Simulation summary

With PBEsol, we obtain for rock-salt CsCl [Fm-3m] a bulk modulus of 15 GPa. In experiments on CsCl (CsCl type, Pm-3m), the bulk modulus is 18.2 GPa (300 K, adiabatic).
Calculations on CsCl-type AuZn (uniaxial strain ε = -0.5% along [111]) with WC yield a resistivity times mean free path, ρλ (in the basal plane) of 8.124 10⁻¹⁶ Ω m² and a resistivity times mean free path, ρλ (along c) of 8.011 10⁻¹⁶ Ω m².
With r2SCAN, we obtain for O9P2Sr4Ti5 [P4/mmm] a calculated band gap of 0.00 eV.
Calculations on CdP8Te [Pc] with r2SCAN+rVV10 yield a formation energy of -0.09 eV per atom.
Calculations on CaCu2S2 [P-3m1] with HSE06 yield a calculated least direct gap of 2.48 eV.
With PBEsol, we obtain for cuprite (cuprous oxide) (-0.5% equibiaxial strain in (001)) a hole mass (harmonic mean over directions) of 0.358 m_e, an energy relative to the unstrained cell of 0.121 meV/atom and a mean in-plane stress, positive in tension of -0.198 GPa. In the lab, unstrained Cu2O (Pn-3m) shows a hole mass of 0.58 m_e (cyclotron resonance).
With r2SCAN, we obtain for BaO6OsRu [P-6c2] a volume of 15.0 Å³ per atom.
With r2SCAN, we obtain for ZnTeO4 [P2/c] a mean distance from the Te site to its 6 nearest neighbours of 1.947 Å.
With r2SCAN+rVV10, we obtain for AgCuAl2 [P-6m2] (+2% biaxial strain in the (10-10) plane) a volume of 15.1 Å³ per atom.
With r2SCAN, we obtain for Br4HK [Cm] a net magnetic moment of 0.00 μB per atom.
Calculations on MnO2Rb [Pmn21] with r2SCAN+U+rVV10 yield a largest atomic moment of 3.32 μB, a magnetisation of 0.00 T and a lead of parallel spins over the best other order of -38 meV per magnetic atom.
Calculations on S4Se2Sn3 [C2/m] (C2/m configuration, 39% heteroatomic pairs) with PBE+D3(BJ) yield a volume of 23.6 Å³ per atom.
With PBEsol Born-Oppenheimer dynamics with relativistic knock-on kinematics, we obtain for −2.5%-strained AlSb with one Hg atom knocked off its site a least electron energy that displaces of 346 keV.
With PW91, we obtain for the (100) surface plane of GeSc2SeTe3 [Imm2] (5.7 Å thick film) a surface ionization energy of 4.86 eV.
With PBEsol, we obtain for tungsten a resistivity at 300 K of 5.2 μΩ cm. Measurements on it find a resistivity of 5.5 μΩ cm (bulk value).
Calculations on RuIr [P4/mmm] (on the lattice of NbIr) with MACE-MPA-0 (machine-learned potential) yield a bulk modulus of 164 GPa.
Calculations on KC4N3 [R3m] with r2SCAN+rVV10 yield a formation energy of -0.09 eV per atom.
With PBE, we obtain for scandium aluminate [R3c] a lowest optical phonon at the zone centre (negative if imaginary) of 228.9 cm⁻¹, a mean electronic relative permittivity of 4.208, a long-wavelength refractive index (mean over directions) of 2.051 and a birefringence (extraordinary less ordinary index) of -0.061.
Calculations on YPS [Pnma] with r2SCAN yield a calculated band gap of 0.00 eV.
With r2SCAN, we obtain for mercurous sulfate [P2/c] a formation energy of -1.05 eV per atom. In the lab, it shows a formation enthalpy of -741.99 kJ/mol, or -1.0986 eV/atom (298 K).
Calculations on layered LiO2V with PBE yield a net magnetic moment of 0.00 μB per atom.
With PET-MAD-S 1.6+D3(BJ) (machine-learned potential), we obtain for hexagonal lithium phosphide (-1% equibiaxial strain in (11-20)) a volume of 13.9 Å³ per atom. In experiments on unstrained Li3P (P63/mmc), the volume is 14.63 Å³/atom (167 K, diffraction).
Calculations on TiTaN [P3m1] (on the lattice of TiWN) with LDA yield a density of states within about 0.2 eV of the Fermi level of 0.257 states/eV per atom and a mean Fermi velocity of 3.921 10⁵ m/s.
Calculations on CaEuSnCl6 [P3m1] with r2SCAN+rVV10 (remark: the magnetic order is undecided) yield a net magnetic moment of 0.78 μB per atom.
Calculations on C2TaZr [P4/nmm] (superlattice with a 2 + 2 repeat) with PBEsol yield a resistivity from phonons at 300 K (in the basal plane) of 19.67 μΩ cm, a resistivity from phonons at 300 K (along c) of 28.95 μΩ cm, an electron-phonon coupling constant λ of 0.500 and an electrons' mean free path at 300 K of 6.807 nm.
Calculations on an atomically thin sheet of SSeSn [P3m1] (2 ML) with PBE+D3(BJ) yield a cleavage energy of 0.37 J/m².
Calculations on CuIn2NaS4 [I-4] with r2SCAN yield a net magnetic moment of 0.00 μB per atom.
With HSE06, we obtain for Na2O3Ti [Cmc21] a calculated least direct gap of 5.92 eV.
Calculations on orthorhombic palladium monosilicide with PET-OMAD-S (machine-learned potential) yield a shear modulus (Hill average) of 60.49 GPa, a Young's modulus (Hill average) of 161.0 GPa, a Poisson's ratio (Hill average) of 0.331, a longitudinal speed of sound in a polycrystal of 5.576 km/s, a transverse speed of sound in a polycrystal of 2.805 km/s and an elastic Debye temperature of 383.8 K.
With PBEsol, we obtain for MgCu2-type Pt2Y a phonon-limited resistivity at 300 K along the best direction of 53.72 μΩ cm, a ratio of the highest to the lowest resistivity by direction of 1.00, a phonon-limited resistivity at 77 K by Ziman's formula of 12.26 μΩ cm, a rise of the phonon-limited resistivity with temperature at 300 K of 0.34 % per K, a Drude lifetime of the electrons at 300 K of 6.6 fs and a plasma energy in PBEsol of 3.72 eV.
Calculations on BFe4N4 [I-4] (double counting: fixed, kelvin: 600) with PBEsol+DMFT at 600 K with a fixed double counting yield a magnetic ions' share of the states at the poorer edge of the gap by DMFT, taken as 0 if there is no gap or a wide band sets it of 0.0 % and a mean lasting moment of the Fe atoms by DMFT of 1.4 μB.
Calculations on LiSrBr3 [R3c] with r2SCAN yield a hydrostatic piezoelectric coefficient of 30.9 pC/N, a least principal strain coefficient in a field along the polar axis of 0.7 pC/N, a largest piezoelectric shear coefficient of 22.0 pC/N and a largest coupling of a shear thickness vibration of 4.2 %.